{"formula": "K3NaMnCl6 (R-3c, hexagonal axes, Z = 6, diffraction)", "source": "experimental", "cell volume V [Å³]": 1770}
{"formula": "KC3ON7H4 (P21, 32 atoms per cell, 153 K, diffraction)", "source": "experimental", "cell volume V [Å³]": 355}
{"formula": "Eu3B3N6 (trigonal, R-3c, hexagonal axes, Z = 6)", "source": "experimental", "cell volume V [Å³]": 840}
{"formula": "V2O3 (R-3c, hexagonal axes, 30 atoms per cell, diffraction)", "source": "experimental", "cell volume V [Å³]": 296}
{"formula": "PbAu2 (MgCu2 type, Fd-3m, Z = 8)", "source": "experimental", "cell volume V [Å³]": 501}
{"formula": "C6H9O4I (P212121, Z = 4, 120 K, diffraction)", "source": "experimental", "cell volume V [Å³]": 761}
{"formula": "WC (WC type, P-6m2, 2 atoms per cell)", "source": "experimental", "cell volume V [Å³]": 21}
{"formula": "LaZnNi (P-62m, Z = 3, single crystal, single-crystal diffraction)", "source": "experimental", "cell volume V [Å³]": 181}
{"formula": "C32H22CuN8O4S4 (P1, 71 atoms per cell, 293 K, diffraction)", "source": "experimental", "cell volume V [Å³]": 829}
{"formula": "TlTmSe2 (α-NaFeO2 type, R-3m, hexagonal axes, 12 atoms per cell)", "source": "experimental", "cell volume V [Å³]": 346}
{"formula": "Ta2FeO6 (P42/mnm, 18 atoms per cell, diffraction)", "source": "experimental", "cell volume V [Å³]": 207}
{"formula": "GaAs (zincblende, F-43m, 8 atoms per cell, 298 K)", "source": "experimental", "cell volume V [Å³]": 180}
{"formula": "FeIn2S4 (spinel, Fd-3m, 56 atoms per cell, 298 K)", "source": "experimental", "cell volume V [Å³]": 1200}
{"formula": "K4Nb11Al2O20F (I4/mmm, Z = 2, diffraction)", "source": "experimental", "cell volume V [Å³]": 975}
{"formula": "Ba6Nd2Ti4O17 (12-layer hexagonal perovskite, P63/mmc, Z = 2, single crystal, 296 K, single-crystal XRD)", "source": "experimental", "cell volume V [Å³]": 932}
{"formula": "TiIr3 (AuCu3 type, Pm-3m, 4 atoms per cell)", "source": "experimental", "cell volume V [Å³]": 57}